At the PBEsol level, Ba₂SrTi₃O₉ in Cmmm shows an average volume per atom of 12.3 Å³ per atom.

According to LDA, A15 Mo₃Ga has an average volume per atom of 14.5 Å³ per atom. When it is measured, the volume is 15.05 Å³/atom (35 K, diffraction).

According to PBE, CaAl2Si2-type BaCd2As2 in P-3m1 has an average volume per atom of 28.4 Å³ per atom.

At the PBE level, DyIr₂AlSi in P4/nmm shows an average volume per atom of 17.3 Å³ per atom.

According to r²SCAN, LiScTl in P6₃/mmc has an average volume per atom of 20.6 Å³ per atom.

According to r²SCAN, BaMn₂Sb₂ in I4/mmm has an average volume per atom of 28.2 Å³ per atom.

At the PBEsol level, LiNiAlSi in F-43m shows an average volume per atom of 11.7 Å³ per atom.

According to r²SCAN, DyNiOsSi₂ in P4/nmm has an average volume per atom of 15.8 Å³ per atom.

According to r²SCAN, ScRh₂Sn in Fm3̄m has an average volume per atom of 16.4 Å³ per atom.

According to WC, NaNSiO in R3m has an average volume per atom of 16.3 Å³ per atom.

According to r²SCANh, RbFeZnAs₂ in I4̄m2 has an average volume per atom of 24.0 Å³ per atom.

According to HSE06, Cu2ZnSiO4 in C222 has an average volume per atom of 13.1 Å³ per atom.